Calculated properties

hexagonal yttrium indium nitride (Y₃InN₂) (P6₃/mmc), spin-orbit: if heavy by isotropic Eliashberg theory in r2SCAN => superconducting temperature by isotropic Eliashberg theory 1.1 K
Zr3TiSi4 (Pm) by MACE-MPA-0 (machine-learned potential) => lowest optical phonon at the zone centre (negative if imaginary) 127.6 cm⁻¹
cubic barium plutonium titanium oxide (Ba₂PuTiO₆) (Fm3̄m) by r2SCAN+U => field gradient Vzz (Ba) 0.42 ×10²¹ V/m², field gradient's asymmetry (Ba) 0.00, quadrupole coupling size (Ba) 2.41 MHz, highest NQR line (Ba) 1.20 MHz, field gradient Vzz (Ti) 0.33 ×10²¹ V/m², field gradient's asymmetry (Ti) 0.00
aragonite-type SrCO₃ by r2SCAN, Reuss's bound at 300 K => Reuss bulk modulus at 300 K by r2SCAN 57.3 GPa; vs measured: bulk modulus 62 GPa (powder, high-pressure X-ray diffraction)
MgCu4Sn (F-43m), (100) surface by r2SCAN => surface energy 1.36 J/m2
Ga2TaAsO8 (Cmmm) by PET-MAD-S 1.6+D3(BJ) (machine-learned potential) => volume 10.1 Å³/atom
monoclinic sodium gold gallium sulfide (NaAu₃Ga₄S₈) (C2) by r2SCANh => static dielectric constant 7.4
UPtAl (P-62m), (10-10) surface, 5.9 Å film by PBEsol => surface energy 1.92 J/m2
orthorhombic Ag₂HgGeTe₂Se₂ (Fmm2) by r2SCAN + spin-orbit coupling (remark: The undoped crystal's own electrons and holes change the coefficient by 10 μV/K or more up to 10¹⁹ per cm³ at 300 K, up to 10²⁰ at 600 K and up to 10²⁰ at 900 K, and the second set's often at heavier doping and lower temperature too. Those values, of which some even have their sign reversed, hang on the overlap, and on giving electrons and holes the same relaxation time. r2SCAN can close a real gap. HSE06 gives these bands a gap of 0.20 eV) => undoped Seebeck coefficient (300 K) -41 μV/K, undoped Seebeck coefficient (600 K) -44 μV/K, undoped Seebeck coefficient (900 K) -49 μV/K
Cs2AgNbS4 (Fddd) by r2SCAN => density 3.72 g/cm³, energy above competing phases -46 meV/atom, cohesive energy 4.04 eV/atom
η-AuSn4 (Ccce), dilute V solute by r2SCAN (remark: it replaces Au) => heat of solution at saturation 0.52 eV, change of volume -6.2 Å³ per solute atom, solute moment 2.2 μB
monoclinic Pd-Pt-Au compound PdPt₂Au₈ (C2/m) by r2SCAN => electrons per atom (filled shells, Pd 4d) 9.5, band centre from the Fermi level (filled shells, Pd 4d) -2.14 eV, electrons per atom (filled shells, Pt 5d) 9.2, band centre from the Fermi level (filled shells, Pt 5d) -2.50 eV, electrons per atom (filled shells, Au 5d) 9.7, band centre from the Fermi level (filled shells, Au 5d) -4.21 eV